Calculated properties

ordered NaBeP0.5As0.5 (space group P-6m2) was studied in LDA, where its average electron effective mass equals 0.51 m0. TlCo3Mn2 (space group Cmmm) was studied in HSE06 (remark: doubtful: it relaxed to a cell whose proportions differ from the given one's by over 8%), where its lowest optical phonon frequency at Γ (imaginary shown as negative) equals -139.8 1/cm. Within r2SCAN+U, FeNiAg2F7 (space group Imma) (remark: without LO-TO splitting) is found to have a highest-frequency Γ mode without LO–TO splitting of 575 1/cm. Within r2SCAN, TaP4 (space group C2/c) is found to have a principal component of the electric field gradient at the tantalum site of 11.5 ×10²¹ V/m², an EFG asymmetry (Ta) of 0.03, an absolute value of eQV_zz/h at the tantalum nucleus of 879 MHz and a Ta NQR frequency ν_NQR (highest line) of 188 MHz. Within HSE06, Mn2ZrO6 (space group C2/m) is found to have a largest absolute integrated magnetization in any Mn atomic sphere of 2.55 μ_B. Pb2HgO2IBr (space group Cm) was studied in r2SCAN+rVV10, where its heat of formation equals -0.98 eV per atom. rhombohedral perovskite CsGeCl3 was studied in r2SCAN+rVV10, where its bulk modulus B equals 15 GPa. Within r2SCAN, Ti2VGa3 (space group Immm) is found to have an absolute value of eQV_zz/h at the vanadium nucleus of 6.74 MHz and a V NQR frequency ν_NQR (highest line) of 1.43 MHz. Within r2SCAN, Ni4TmAs2 (space group P42/mnm) is found to have a Tm 5d partial density of states at the Fermi level per eV per Tm atom of 0.47, a Ni 3d partial density of states at the Fermi level per eV per Ni atom of 0.81, an As 4s partial density of states at the Fermi level per eV per As atom of 0.020 and an As 4p partial density of states at the Fermi level per eV per As atom of 0.35. RbCO2N4 (space group C2/c) was studied in r2SCAN, where its average Bader charge of Rb equals 0.91 e, its average Bader charge of C equals 1.50 e, its average Bader charge of O equals -0.58 e and its average Bader charge of N equals -0.31 e. Within HSE06, In2Se2S (space group I41md) is found to have a calculated bandgap of 2.35 eV. Within r2SCAN, NbLiO3 (space group C2/c) is found to have an n-type DOS effective mass of 8.4 m0, an effective density of states at the conduction band edge at 300 K of 6.1e+20 cm⁻³, an energy separation between the two lowest conduction bands of 0.00 eV, a mh* of 3.5 m0, a density of states effective mass of holes of 7.2 m0 and a valence band effective density of states Nv at 300 K of 4.8e+20 cm⁻³. Within r2SCAN, CaCs2H4 (space group I4/mmm) is found to have a G-modulus of 10.6 GPa, a modulus of elasticity of 26.1 GPa, a Poisson's ratio ν of 0.24, a mass density of 3.15 g/cc, an inverse volume compressibility of 16.4 GPa and an A^U of 0.83. Within r2SCAN, CuSr2AtO6 (space group C2/m) is found to have a mean atomic volume of 13.4 Å³/atom. Within LDA, TiGeO4 (space group I41md) (compare: mixture) is found to have a V0 (LDA) of 9.64 Å³/atom and an E_f (LDA) of -2.661 eV per atom. PdSc (space group Pm-3m) was studied in PBEsol, where its a equals 3.267 Å, its mass density equals 7.212 g/cc and its average distance from each atom to its closest neighbor equals 2.829 Å. As measured, it has a = 3.283 Å (CsCl type). amorphous SiC1.053N0.579 (density 2.234 g/cm³) was studied in r2SCAN+rVV10 (remark: a learned potential made the glass), where its harmonic specific heat at 500 K equals 1.05 kJ/(kg K) and its harmonic specific heat at 600 K equals 1.12 kJ/(kg K). Within r2SCAN, InN (space group R3m) is found to have a mean atomic volume of 15.7 Å³/atom. In the lab, InN (P63mc) shows a volume of 15.39 Å³/atom (diffraction). Within GW (G0W0@r2SCAN), AlHg2AgTe4 (space group I-42m) is found to have a calculated minimum direct energy gap of 1.00 eV, a quasiparticle renormalization factor Z at the VBM of 0.74, a Z(CBM) of 0.76, a calculated fundamental gap including spin–orbit effects of 0.79 eV and a calculated direct band gap with SOC of 0.79 eV. N-type conduction in TlAuLi2 (space group F-43m) was studied in HSE06 + SOC, where its 900 K Seebeck coefficient when doped to 1e+18 carriers per cubic centimeter equals -1 μV/K, its 900 K Seebeck coefficient when doped to 1e+19 carriers per cubic centimeter equals -1 μV/K, its 900 K Seebeck coefficient when doped to 1e+20 carriers per cubic centimeter equals -1 μV/K and its 900 K Seebeck coefficient when doped to 1e+21 carriers per cubic centimeter equals 0 μV/K. LaWO4Cl (space group P21/c) was studied in r2SCAN, where its mass density equals 6.20 g/cc, its E_hull (compound itself excluded from the hull) equals -21 meV per atom and its cohesive energy (E_coh) equals 6.40 eV per atom. Within PET-OMAD-S (machine-learned potential), a neutral vacancy on the Ag sublattice (V_Ag) (site 1 of 3) in Ag12Ba (space group C2/m) (26-atom cell, Ba-rich growth conditions) is found to have a defect formation enthalpy ΔHf of 0.88 eV. Within r2SCAN, Nb2MnGa3 (space group R-3m) is found to have a largest magnetic moment from the spin density integrated over an atomic sphere of 3.18 μ_B. Within r2SCAN, GaGeO3 (space group P-31m) (at 300 K) is found to have a lattice thermal conductivity along the a axis within a single 100 nm grain of 13 W/m·K, a phonon thermal conductivity in the b direction inside one 100 nm grain of 13 W/m·K and an intragranular κ_lat along the c axis (grain size 100 nm) of 5.3 W/m·K. C2/m Ga2O3(100) on I-42d ZnSiAs2(101) was studied in r2SCAN+rVV10, where its W_sep equals 0.40 J m⁻², its shortest interatomic distance across the interface equals 1.97 Å and its interface dipole equals 0.18 eV. RbHSO4 (space group Pc) was studied in r2SCAN, where its average electron effective mass equals 0.53 m0. ThAl2CaO6 (space group Pmn21) was studied in r2SCAN, where its mass density equals 6.68 g/cc and its cohesive energy (E_coh) equals 6.78 eV per atom. Within r2SCAN+rVV10, amorphous silicon lanthanum titanium oxide (Si0.5La0.33Ti0.17O1.835) (remark: a learned potential made the glass; this method failed its lab check; its conductivities tend to be low) is found to have a κAF(300 K) of 0.680 W/m·K and a thermal diffusivity α at 300 K of 0.332 mm²/s. InGeGaTe3 (space group I4mm) (under biaxial strain of -1% in the (100) plane) was studied in PBEsol, where its elastic strain energy equals 0.873 meV per atom and its average in-plane stress (tensile positive) equals -0.520 GPa. Within HSE06, W2BiCuO8 (space group P1) is found to have a calculated bandgap of 2.19 eV. In experiments on it, the band gap is 1.97 eV (powder, band-edge photoluminescence). the cadmium tin phosphide (110)/zinc selenide (110) heterojunction was studied in r2SCAN+rVV10 with dielectric-dependent hybrid r2SCAN band edges (remark: not checked against measurements), where its valence band step from ZnSe to CdSnP2 equals 0.78 eV and its conduction band step from ZnSe to CdSnP2 equals -0.68 eV. Within GLLB-SC, a 2D sheet of ordered In0.5Ga0.5S0.5Se0.5 is found to have an average electron effective mass of 0.37 m0.